{"compound": "cotunnite-type CaH2", "space_group": "Pnma, orthorhombic", "method": "r2SCAN+rVV10", "formation energy per atom [eV atom⁻¹]": -0.70, "observed": "formation enthalpy = -186 kJ/mol (orthorhombic)"}
{"compound": "monoclinic Ag5In3", "space_group": "C2/c, monoclinic", "system": "(221)-oriented surface", "method": "the study of adsorption in HSE06+D4 (starting from r2SCAN's structures)", "ΔE_ads of S (HSE06-D4) [eV]": -0.81}
{"compound": "tetragonal LaZn2InAl", "space_group": "I-4m2, tetragonal", "system": "(112)-oriented surface, top layer Zn, then LaInAl", "method": "r²SCAN", "vertical relaxation of surface zinc (negative towards the centre of the slab) [angstrom]": -0.20}
{"compound": "Pd6CuAg2", "space_group": "C2/m", "method": "r²SCAN", "reflectance (λ = 450 nm) [%]": 57, "reflectance (λ = 550 nm) [%]": 62, "reflectance (λ = 633 nm) [%]": 65, "reflectance (λ = 650 nm) [%]": 66}
{"compound": "rock-salt YN", "space_group": "Fm-3m, cubic", "system": "mobile electrons", "method": "HSE06 + SOC", "maximum S²σ/τ at 300 K [×10¹⁰ W/(m K² s)]": 9.4, "maximum S²σ/τ at 600 K [×10¹⁰ W/(m K² s)]": 25, "maximum S²σ/τ at 900 K [×10¹⁰ W/(m K² s)]": 45}
{"compound": "rhombohedral Ni5Sb(PO4)6", "space_group": "R3, rhombohedral", "method": "r2SCAN+U", "average electron effective mass [mₑ]": 6.20}
{"compound": "monoclinic RuCuAl2", "space_group": "Cm, monoclinic", "method": "GGA-PBEsol", "D_calc [g/cm^3]": 6.923, "average nearest-neighbor distance ⟨d_NN⟩ [angstrom]": 2.517, "unit-cell edge length a [angstrom]": 9.194, "b-axis lattice constant [angstrom]": 3.117, "cell length c [angstrom]": 3.959, "angle β between the conventional lattice vectors a and c [°]": 112.5}
{"compound": "rhombohedral CdInPSe", "space_group": "R3m, rhombohedral", "system": "Cr substituting for In (Cr_In)", "method": "r2SCAN+rVV10 with HSE06 band edges", "remark": "further charges may be stable", "0–0 transition energy for electron capture starting from charge state +1 [eV]": 0.95, "structural relaxation energy after a defect of charge +1 captures an electron [eV]": 0.25, "average vibrational quantum for electron capture by a centre of charge +1 [meV]": 28, "lower bound on the HR factor for electron capture at charge +1": 8.8, "classical barrier for nonradiative electron capture in the +1 charge state [eV]": 0.50, "PL peak position for radiative electron capture by the +1 charge state [eV]": 0.70}
{"compound": "CO2", "space_group": "Cmce", "system": "at 0.5 GPa", "method": "rVV10", "reciprocal of the direction-averaged inverse hole effective mass [mₑ]": 2.624}
{"compound": "monoclinic Fe18Al20Ge", "space_group": "P2/m, monoclinic", "system": "double counting: fixed, bands: pbesol, kelvin: 600", "method": "PBEsol+DMFT at 600 K with a fixed double counting", "percentage of magnetic-ion-derived states at the poorer edge of the DMFT gap E_g, reported as 0 if E_g is zero or set by a wide band [%]": 0.00}
{"compound": "orthorhombic SrGa4Al2", "space_group": "Immm, orthorhombic", "method": "r²SCAN", "Drude plasma frequency [eV]": 5.00, "root mean square (RMS) electron velocity on the Fermi surface [×10⁵ m/s]": 8.14, "product of resistivity and mean free path [×10⁻¹⁶ Ω m²]": 17.9, "min. plasma freq. [eV]": 2.64, "maximum plasma frequency [eV]": 5.96, "ρ × λ (best axis) [×10⁻¹⁶ Ω m²]": 13.6}
{"compound": "orthorhombic BaTiO3(010) grown on ZrOS(110)", "method": "r2SCAN+rVV10", "interfacial work of separation [J/m^2]": 1.56, "minimum atom–atom distance between film and substrate [angstrom]": 2.08, "interface dipole potential [eV]": -1.96}
{"compound": "CaYPd5AsP", "space_group": "P4mm", "method": "MACE-MPA-0 (machine-learned potential)", "elastic constant C44 [GPa]": 31.31, "polycrystalline Poisson's ratio ν (Hill average)": 0.371, "aggregate compressional wave velocity V_P [km s⁻¹]": 4.218, "transverse elastic wave velocity in the polycrystal [km s⁻¹]": 1.913, "Θ_D (elastic) [K]": 247.0}
{"compound": "luzonite-type InGa3P4", "space_group": "P-43m, cubic", "method": "r²SCAN", "strongest infrared line wavenumber [cm-1]": 340, "intensity of the strongest IR band [km/mol]": 2694, "IR intensity summed over all modes [km/mol]": 2754, "highest polar LO phonon frequency [cm-1]": 379}
{"compound": "tetragonal MoSi2", "space_group": "P4/mmm, tetragonal", "method": "MACE-MPA-0 (machine-learned potential)", "V/N [Å3/atom]": 15.8, "observed": "MoSi2 (I4/mmm): volume = 13.42 Å³/atom (diffraction)"}
{"compound": "C8H14CaN4O8S2", "space_group": "P-1", "method": "r2SCAN+rVV10", "distance to the convex hull [meV atom⁻¹]": 95, "cohesive energy E_c [eV atom⁻¹]": 4.68, "D_calc [g/cm^3]": 1.86}
{"compound": "tetragonal ScTiFe2", "space_group": "P4/mmm, tetragonal", "method": "r2SCAN + SOC", "MCA constant [MJ/m³]": 0.19, "magnetic anisotropy energy (MAE) [meV per magnetic atom]": 0.037, "anisotropy field B_a [T]": 1.0, "magnetic hardness parameter κ": 1.05, "theoretical maximum energy product [kJ/m³]": 44, "net spin magnetization [T]": 0.47}
{"compound": "tetragonal Ba2ScO3F", "space_group": "I4mm, tetragonal", "system": "S substituting for F (S_F)", "method": "r2SCAN with HSE06 band edges", "trap level E_t − E_v (-1/+1) [eV]": 1.29, "trap depth E_c − E_t (-1/+1) [eV]": 3.75}
{"compound": "monoclinic Sr2YInTe4", "space_group": "P2/m, monoclinic", "method": "TPSS", "remark": "doubtful: it includes the strain energy of another functional's geometry", "formation energy per atom [eV atom⁻¹]": -1.37}
{"compound": "monoclinic Y4SiTe2Se", "space_group": "P2/m, monoclinic", "method": "r2SCAN+rVV10", "ε_2^inter(3 eV)": 6.3, "ε_2^inter(5 eV)": 9.4}
{"compound": "rhombohedral NaLi2MnH6", "space_group": "R3, rhombohedral", "method": "r²SCAN", "distance to the convex hull [meV atom⁻¹]": 44, "cohesive energy E_c [eV atom⁻¹]": 2.38, "D_calc [g/cm^3]": 1.80}
{"compound": "triclinic C9H10N4S2", "space_group": "P-1, triclinic", "method": "r2SCAN+rVV10", "shear elastic modulus [GPa]": 4.9, "modulus of elasticity [GPa]": 12.9, "Poisson's ratio (μ)": 0.31, "D_calc [g/cm^3]": 1.54, "inverse volume compressibility [GPa]": 10.8, "Ranganathan–Ostoja-Starzewski anisotropy index": 3.2}
{"compound": "monoclinic Zr2ZnGe2", "space_group": "C2/m, monoclinic", "method": "r²SCAN", "small-sphere absorption in water over the 400–700 nm range [μm²/μm³]": 12, "small-sphere absorption in water over the 700–1350 nm range [μm²/μm³]": 4.8}
{"compound": "rhombohedral Na2YInBr6", "space_group": "R3, rhombohedral", "method": "r2SCAN+rVV10", "formation energy per atom [eV atom⁻¹]": -1.70}